r2SCAN predicts that Cd4ZnS5 (R3m) has an incompressibility of 63 GPa.

PBEsol predicts that CaMgLuWO6 (Cm) has an incompressibility of 165 GPa.

HSE06+D3(BJ) gives Al2Ga2TeSe2S (Pm) an incompressibility of 35 GPa.

r2SCAN predicts that La5Pd (Cmmm) has an incompressibility of 29 GPa.

r2SCAN predicts that ZrTiAsP (P63mc) has an incompressibility of 135 GPa.

r2SCAN predicts that AuSi (Cmcm) has an incompressibility of 65 GPa.

r2SCAN gives BaPdCuGa (R3m) an incompressibility of 58 GPa.

r2SCAN predicts that Ca4Rh2Zn3 (C2/m) has an incompressibility of 45 GPa.

r2SCAN predicts that Sr3Pd7Cu2 (R-3m) has an incompressibility of 100 GPa.

r2SCAN gives BiSbTeSe2 (R3m) an incompressibility of 23 GPa. In the lab, BiSbTeSe2 (alloy, R-3m) shows a bulk modulus of 46.5 GPa (high-pressure X-ray diffraction).

r2SCAN predicts that Pd5Au (C2/m) has an incompressibility of 178 GPa.

r2SCAN gives Pd2AgSn (Fm-3m) an incompressibility of 144 GPa.

r²SCAN+rVV10 predicts that GeSeS (P-4) has an incompressibility of 25 GPa.

r2SCAN predicts that HfTaGa (Fmmm) has an incompressibility of 164 GPa.

r2SCAN predicts that Zr3InN (Cmcm) has an incompressibility of 135 GPa.

r2SCAN predicts that Sr2Cu2ZrS5 (C2/m) has an incompressibility of 63 GPa.